Simulation summary

[r2SCAN meta-GGA] Au3 Fe4 Pt9 (P4/mmm, no. 123): density ρ = 17.66 g cm⁻³, energy relative to competing phases = 47 meV atom⁻¹, cohesive energy per atom = 5.21 eV atom⁻¹, total DOS at the Fermi energy = 0.54 per eV per atom
[r2SCAN meta-GGA] H3 Y1 (P6₃/mmc, no. 194): density ρ = 3.97 g cm⁻³, energy relative to competing phases = 8 meV atom⁻¹, cohesive energy per atom = 3.49 eV atom⁻¹, total DOS at the Fermi energy = 0.02 per eV per atom [expt.: H3 Y1 (hexagonal close-packed): density 3.946 g/cm³ (X-ray density)]
[DFT (PBEsol)] MgAl₂O₄ spinel, pressure: 4.5 GPa: cell volume per atom = 9.3 Å^3/atom [expt.: MgAl2O4 (Fd-3m) at ambient pressure: volume 9.42 Å³/atom (diffraction)]
[r2SCAN meta-GGA] Ac1 Ag1 Ba1 O3 (Imm2, no. 44): formation energy = -2.39 eV atom⁻¹
[r2SCAN+rVV10] Li2WO4-IV (C2/c): formation energy = -2.42 eV atom⁻¹ [expt.: Li2WO4 (trigonal, R-3): formation enthalpy -1604 kJ/mol]
[r2SCAN+rVV10] Ag2 Au1 Cl4 (P1̄, no. 2) (remark: the magnetic order is undecided): magnetization M = 0.00 μB per atom
[PET-MAD-S 1.6 (machine-learned potential)] C1 N2 Ti3 (I4/mmm, no. 139), neutral Va_Ti center (next to 4 C and 2 N), 30-atom simulation cell, with respect to the elemental phases: E_form = 5.95 eV
[r2SCAN with independent particles and HSE06's gap] O4 Sb2 Zn1 (P4₂/mbc, no. 135): high-frequency dielectric constant ε_∞ in the independent-particle approximation = 4.42, Abbe number = 18.6, variation of the optical absorption onset with polarisation = 0.09 eV, absorption coefficient at 589 nm = 0.00 per μm
[G0W0@HSE06] K4 O5 Te1 (I4, no. 79), start: HSE06: smallest direct quasiparticle gap from G0W0 on top of HSE06 = 5.22 eV, excess of the smallest direct quasiparticle bandgap over the fundamental one in one-shot GW from HSE06 = 0.09 eV
[r2SCAN meta-GGA] LaNi4In (F-43m): cell volume per atom = 15.2 Å^3/atom
[r2SCAN+rVV10] TlCu2PtO4 (I4/mmm): magnetization M = 0.00 μB per atom
[r2SCANh] F1 La2 N5 Nb2 (Cm, no. 8): magnetization M = 0.00 μB per atom